With DFT-HSE06, we obtain for C14H24F4N4Ti (P-1, No. 2) a theoretical E_g (direct) of 3.51 eV and a theoretical fundamental gap including spin–orbit effects of 3.51 eV.
With r2SCAN+rVV10, we obtain for Tl2CdGeTe4 (I-42m, No. 121) an average Bader volume of Tl of 29.1 Å3, an average Bader volume of Cd of 22.1 Å3, an average Bader volume of Ge of 19.4 Å3 and an average Bader volume of Te of 38.4 Å3.
With DFT-HSE06, we obtain for AgRhPt2Al4 (P4mm, No. 99) a cell volume per atom of 14.5 Å³ per atom.
Calculations on Sc3Si5 (P-62m, No. 189) with r2SCAN with the coupling to phonons yield a r2SCAN Sommerfeld coefficient of 12.19 mJ/(mol K²).
With r2SCAN + spin-orbit coupling, we obtain for C12H9ClN2O (P-1) a valence-band spin splitting of 0.00 meV, a valence-band spin-splitting constant of 0.00 eV Å, a conduction-band spin splitting Δ_c of 0.00 meV and a CB spin-splitting coefficient α of 0.00 eV Å.
With PET-OMAD-S (machine-learned potential), we obtain for a neutral Mg-on-Pt antisite in MgHfPt2Sb2 (Fdd2, No. 43) (supercell size: 24 atoms, reference: pure elements) a defect formation energy of 3.50 eV.
Calculations on SnW(PO4)2 (C2/m, No. 12) with r2SCAN+U yield an n-type DOS effective mass of 15 m0, a conduction band effective density of states N_c at 300 K of 1.5e+21 cm^-3, a separation between the lowest conduction band and the next one of the same spin of 0.96 eV, an effective mass of holes of 6.6 m0, a valence-band density-of-states effective mass of 4.7 m0 and an effective valence band density of states (300 K) of 2.5e+20 cm^-3.
With DFT-r2SCAN, we obtain for Zr3AuS (Cmcm, No. 63) a Zr 4d orbital occupancy per atom of 3.1, a centre of gravity of the occupied Zr 4d states with respect to the Fermi energy of -2.31 eV, an Au 5d orbital occupancy per atom of 9.5, a centre of gravity of the occupied Au 5d states with respect to the Fermi energy of -5.30 eV, a S 3p orbital occupancy per atom of 4.3 and a centre of gravity of the occupied S 3p states with respect to the Fermi energy of -6.09 eV.
Calculations on C5H22B11NSn (P-1) with r2SCAN + spin-orbit coupling yield a valence-band spin splitting of 0.00 meV, a valence-band spin-splitting constant of 0.00 eV Å, a conduction-band spin splitting Δ_c of 0.00 meV and a CB spin-splitting coefficient α of 0.00 eV Å.
With DFT-r2SCAN, we obtain for Ta4WC5 (R-3m, No. 166) an unscreened Drude ħω_p of 6.83 eV, a minimum Drude plasma frequency over polarization directions of 6.60 eV, a quasi-static Q_LSPR (−ε_1/ε_2) at 633 nm of 1.1, an absorptance averaged over the solar spectrum in the opaque limit of 28 %, a T_vis of a 10 nm film of 39 % and a hyperbolic bandwidth of 0.00 eV.
Calculations on PaRu3B (Pm-3m) with DFT-r2SCAN yield a formation energy from the elements of -0.63 eV/atom.
With PET-OMat-S (machine-learned potential), we obtain for CsAsCl6 (F-43m, No. 216) (same cell size and shape as CsVCl6) a G_VRH of 1.63 GPa, an isotropic Young's modulus in the Voigt–Reuss–Hill (VRH) scheme of 4.46 GPa, a C11 of 6.64 GPa, a C12 of 5.06 GPa, a C44 of 2.63 GPa and a polycrystalline Poisson's ratio ν (Hill average) of 0.367.
Calculations on MnAgZnIn (P4mm, No. 99) (uniaxially strained by -2.25% along [110]) with DFT-HSE06 (remark: doubtful: it relaxed to a cell whose proportions differ from the given one's by over 8%; without LO-TO splitting) yield a highest-frequency Γ mode without LO–TO splitting of 184 cm^-1.
Calculations on monoclinic Ni5Ge3 (100) covered by rhombohedral Pt2Te3 (0001) with r2SCAN+rVV10 yield a work of separation (WoS) of 1.49 J m⁻², a shortest interatomic distance across the interface of 2.47 angstrom and a CPD of -0.183 eV.
Calculations on tetragonal PrSF (001) with a fcc Ni (100) overlayer with r2SCAN+rVV10 with HSE06 band edges (remark: this method failed a lab check: a barrier's change between two metals on one substrate; 4f levels left out) yield an E_c − E_F at the interface of -0.04 eV and an E_F − E_v at the interface of 2.11 eV.
Calculations on holes in ilmenite-type TiSnO3 (R-3) with r2SCAN + spin-orbit coupling yield a Seebeck coefficient at 300 K and a carrier concentration of 1e+18 cm⁻³ of 392 μV K⁻¹, a Seebeck coefficient at 300 K and a carrier concentration of 1e+19 cm⁻³ of 203 μV K⁻¹ and a Seebeck coefficient at 300 K and a carrier concentration of 1e+20 cm⁻³ of 64 μV K⁻¹.
Calculations on Ga2AlSbAs2 (Cm, No. 8) with PET-OMAD-S (machine-learned potential) yield a bulk modulus of 59 GPa.
With r2SCAN+rVV10, we obtain for Tl2TeOF4 (Cmcm, No. 63) a minimum Te–O interatomic distance of 1.81 angstrom, a minimum Te–F interatomic distance of 2.07 angstrom, a minimum Tl–O interatomic distance of 2.49 angstrom and a minimum Tl–F interatomic distance of 2.69 angstrom.
With HSE06 + spin-orbit coupling, we obtain for BiScSe3 (P21/m) a carrier concentration n = p in the undoped material at 600 K of 1.4e+16 cm^-3 and a carrier concentration n = p in the undoped material at 900 K of 4.3e+17 cm^-3.
With DFT-HSE06, we obtain for alpha-GaAsO4 (P3121) a cell volume per atom of 14.3 Å³ per atom. In experiments on it, the volume is 13.63 Å³/atom (293 K, diffraction).
With DD-r2SCANH with spin-orbit coupling, we obtain for BeAl2Se4 (I-4) a theoretical band gap of 3.72 eV.
With DFT-r2SCAN, we obtain for the YCu2/O-terminated diamond (110) interface an interfacial energy of -1.81 J m⁻².
With DFT-r2SCAN, we obtain for RbCeCu2P2 (P-3m1, No. 164) a Ce 5d projected DOS at the Fermi level (states/eV per Ce atom) of 0.14, a Ce 4f projected DOS at the Fermi level (states/eV per Ce atom) of 1.35, a Cu 3d projected DOS at the Fermi level (states/eV per Cu atom) of 0.025 and a P 3p projected DOS at the Fermi level (states/eV per P atom) of 0.041.
With r2SCAN+rVV10, we obtain for orthorhombic Au2O3 (110) covered by orthorhombic Sr2Ta2O7 (010) a shortest interatomic distance across the interface of 2.04 angstrom.
Calculations on La3Mg3Ni2 (C2/m) with DFT-r2SCAN yield a theoretical band gap of 0.00 eV.
With r2SCAN+rVV10, we obtain for P4/mmm MnAl(001) on Cmc21 SrBi2Ta2O9(100) a shortest interatomic distance across the interface of 1.82 angstrom and an interfacial dipole of -0.872 eV.
With DFT-r2SCAN, we obtain for recoil-free γ-ray resonance absorption by antimony-121 in VSb2 (I4/mcm, No. 140) a Sb Mössbauer shift δ (w.r.t. InSb) of -0.98 mm/s, a signed quadrupole coupling constant (QCC) of Sb of -4.44 mm/s, a principal component of the electric field gradient at the antimony site of 10.1 ×10²¹ V/m² and an asymmetry parameter of the electric field gradient at Sb of 0.48.
Calculations on Na3Ca2YbBiSb2 (Amm2) with r2SCAN+rVV10 yield a normalized first moment of the occupied Bi 6p projected density of states about the VBM of -2.37 eV, a Sb 5s orbital occupancy per atom of 1.6, a normalized first moment of the occupied Sb 5s projected density of states about the VBM of -9.44 eV, a Sb 5p orbital occupancy per atom of 4.6 and a normalized first moment of the occupied Sb 5p projected density of states about the VBM of -2.53 eV.
Calculations on Heusler Co2ZrSn (Fm-3m) with DFT-r2SCAN yield a Sn 5p orbital occupancy per atom of 3.1 and a centre of gravity of the occupied Sn 5p states with respect to the Fermi energy of -3.73 eV.
Calculations on MnRuO4 (I41md, No. 109) with r2SCAN+U yield a formation energy from the elements of -1.57 eV/atom.
Calculations on CdZn3Sn2O8 (R-3m) with BLYP yield a theoretical smallest direct gap of 0.483 eV.
Calculations on Ho2Fe3Si5 (P4/mnc, No. 128) with DFT-r2SCAN yield a Ho 5d projected DOS at the Fermi level (states/eV per Ho atom) of 0.26, a Fe 3d projected DOS at the Fermi level (states/eV per Fe atom) of 0.61 and a Si 3p projected DOS at the Fermi level (states/eV per Si atom) of 0.10.